Lu4Ti3O12 [No. 148], at 16 GPa by PBEsol -> average volume per atom 10.1 A^3/atom
Tl2TiO3 [No. 62] by r2SCAN -> average volume per atom 19.4 A^3/atom
Al3N2P [P3m1] by PBE -> average volume per atom 13.6 A^3/atom
RuPd [No. 123] by PBEsol -> average volume per atom 13.9 A^3/atom
KCu8Se8 [No. 139] by r2SCAN+rVV10 -> average volume per atom 19.5 A^3/atom
Ni5Al3Si2 [No. 166] by PBE -> average volume per atom 11.6 A^3/atom
Ge2STe [R-3m] by PBE -> average volume per atom 23.7 A^3/atom
spinel MgSc2Se4 [Fd-3m] by r2SCAN+rVV10 -> average volume per atom 24.6 A^3/atom
ZrVCSi [No. 160] by MACE-MPA-0 (machine-learned potential) -> average volume per atom 13.8 A^3/atom
β-LiAl by r2SCAN -> average volume per atom 16.0 A^3/atom
Li2Pd [No. 164], no spin by r2SCAN -> average volume per atom 13.9 A^3/atom [experiment: Li2Pd (P6/mmm): volume = 14.02 Å³/atom (diffraction)]
ScCl3 [No. 221] by AM05 -> average volume per atom 30.2 A^3/atom [experiment: ScCl3 (R-3): volume = 26.11 Å³/atom (293 K, diffraction)]
CsCuZrSe3 [No. 63] by r2SCAN+rVV10 -> average volume per atom 26.4 A^3/atom [experiment: volume = 26.32 Å³/atom (153 K, diffraction)]
LiGa [Fd-3m], -3% biaxial strain in the (001) plane by MACE-MPA-0 (machine-learned potential) -> average volume per atom 15.1 A^3/atom [experiment: unstrained LiGa (Fd-3m): volume = 14.67 Å³/atom (diffraction)]
Li2SO4 [No. 63] by PBE -> average volume per atom 10.2 A^3/atom [experiment: Li2SO4 (P21/c): volume = 11.70 Å³/atom (diffraction)]
VMoSi4 [No. 123] by r2SCAN -> average volume per atom 13.0 A^3/atom
KLiIn2Sb2 [No. 156] by r2SCAN -> average volume per atom 31.4 A^3/atom
LaBe2Si2 [I4/mmm] by PBE -> average volume per atom 16.0 A^3/atom
hieratite (K2SiF6), at 12 GPa by optB86b-vdW -> average volume per atom 11.4 A^3/atom [experiment: K2SiF6 (Fm-3m) at ambient pressure: volume = 14.95 Å³/atom (298 K, diffraction)]
FeNbMoO7 [R3] by r2SCAN -> average volume per atom 19.6 A^3/atom
BaAl4 [No. 139] by PBEsol -> average volume per atom 22.9 A^3/atom
Ga4Al6Sn [No. 139] by r2SCAN -> average volume per atom 17.8 A^3/atom
Li4Mo5O10 [No. 2] by r2SCAN+U -> average volume per atom 10.8 A^3/atom
TaRu3C [No. 221] by r2SCAN -> average volume per atom 13.1 A^3/atom
KYS2 [No. 166], at 2 GPa by PET-OMat-S+D3(BJ) (machine-learned potential) -> average volume per atom 24.2 A^3/atom [experiment: KYS2 (R-3m) at ambient pressure: volume = 25.54 Å³/atom (293 K, diffraction)]
Ca2MoWO8 [No. 82] by PET-OMAD-S (machine-learned potential) -> average volume per atom 12.8 A^3/atom
CsRbPaF7 [Cmme] by r2SCAN+rVV10 -> average volume per atom 21.2 A^3/atom
RbInO2 [No. 166] by HSE06 -> average volume per atom 15.5 A^3/atom
MnAgZn [Pnma] by r2SCAN -> average volume per atom 15.6 A^3/atom
NiInGaS4 [No. 156] by r2SCAN -> average volume per atom 21.5 A^3/atom
ThAuSn [No. 44] by r2SCAN -> average volume per atom 25.0 A^3/atom
HfCoGa [No. 189], no spin by r2SCAN -> average volume per atom 14.9 A^3/atom